At the DFT-HSE06 level, YAgCdF6 (P42nm) shows a calculated E_g of 4.14 eV.

At the revPBE+D3 level, xenotime yttrium orthophosphate shows a calculated E_g of 6.04 eV. As measured, YPO4 (I41/amd) has an optical gap of 8.55 eV (powder, 7 K, exciton peak in VUV luminescence excitation spectrum).

According to DFT-HSE06, 15R-zinc sulphide (R3m) (+0.75% uniaxial strain parallel to [0001]) has a calculated E_g of 3.30 eV. In the lab, unstrained ZnS (phase not stated) shows a band gap of 3.7 eV (298 K).

At the DFT-HSE06 level, monoclinic Ag4CdGe2S7 (Cc) shows a calculated E_g of 1.85 eV.

According to DFT-r2SCAN, tetragonal CaTiN2 (P4/nmm) has a calculated E_g of 1.18 eV.

According to DFT-HSE06, monoclinic BaInTaO5 (C2/c) has a calculated E_g of 4.28 eV.

According to DFT-HSE06, orthorhombic C3H5CdNO2S (P212121) has a calculated E_g of 4.53 eV.

According to DFT-r2SCAN, CaBiUO2 (I4mm) has a calculated E_g of 0.00 eV.

According to DFT-HSE06, Cu2CoMn3(PO4)6 (P1) has a calculated E_g of 2.15 eV.

At the DFT-HSE06 level, hexagonal Cu7P12S9Cl7 (P63mc) shows a calculated E_g of 2.69 eV.

According to rev-vdW-DF2, rhombohedral platinum sesquisulfide (Pt2S3) (R-3m) has a calculated E_g of 0.00 eV.

At the DFT-HSE06 level, the (11-20) surface of Mg4PtPdGe2 (P-6m2) (10.9 Å film) shows a calculated E_g of 0.00 eV.